We ran r²SCAN+rVV10 on Pb2Bi2Po2S3 (P-3m1) and found that its average volume per atom is 30.0 Å³ per atom.
When Cs3UCl6 (P21/c) is calculated with r²SCAN+U, the average volume per atom is 40.4 Å³ per atom.
We ran PET-OMat-S (machine-learned potential) on Si2GeSn (P3m1) (-1% biaxial strain in the (10-10) plane) and found that its average volume per atom is 24.4 Å³ per atom.
When ordered MgSn0.75Ge0.25As2 (P1) (uniaxial strain ε = +1% along [001]) is calculated with DFT-r2SCAN, the average volume per atom is 27.0 Å³ per atom.
We ran DFT-HSE06 on CuInC4N4 (P-43m) and found that its average volume per atom is 22.6 Å³ per atom.
When LaCu2O4 (I41/a) is calculated with DFT-r2SCAN, the average volume per atom is 12.0 Å³ per atom.
When CrNi2Ir (I-4m2) is calculated with DFT-r2SCAN, the average volume per atom is 11.9 Å³ per atom.
We ran r²SCAN+rVV10 on Na3AsTe3 (P213) and found that its average volume per atom is 30.0 Å³ per atom.
We ran DFT-r2SCAN on NaAu4Ga2 (P21/c) and found that its average volume per atom is 18.3 Å³ per atom. As measured, NaAu4Ga2 (P21/c) has a volume of 18.04 Å³/atom (293 K, diffraction).
When InS (Pnnm) (+0.8% isotropic strain within the (001) plane) is calculated with DFT-r2SCAN, the average volume per atom is 25.2 Å³ per atom. Experimentally, unstrained InS (Pnnm) has a volume of 23.29 Å³/atom (diffraction).
We ran DFT-PBEsol on CsKRb2Li4Te4 (I4mm) (-1.5% biaxial strain in the (001) plane) and found that its average volume per atom is 31.0 Å³ per atom.
We ran r²SCAN50 on AuCrS2 (R-3m) (+1% isotropic strain within the (10-10) plane) and found that its average volume per atom is 19.6 Å³ per atom. Experiment gives unstrained AuCrS2 (R3m) a volume of 18.78 Å³/atom (diffraction).
We ran PBEsol+D3(BJ) on NaNO2 (Imm2) and found that its average volume per atom is 12.8 Å³ per atom. When it is measured, the volume is 13.83 Å³/atom (diffraction).
When LiSr3MoO6 (C2/c) is calculated with r²SCAN+U, the average volume per atom is 13.8 Å³ per atom.
We ran DFT-r2SCAN on DyCu6O8Cl (Fm-3m) and found that its average volume per atom is 12.1 Å³ per atom.
We ran DFT-r2SCAN on FrCa(CO3)F (P-62m) and found that its average volume per atom is 16.6 Å³ per atom.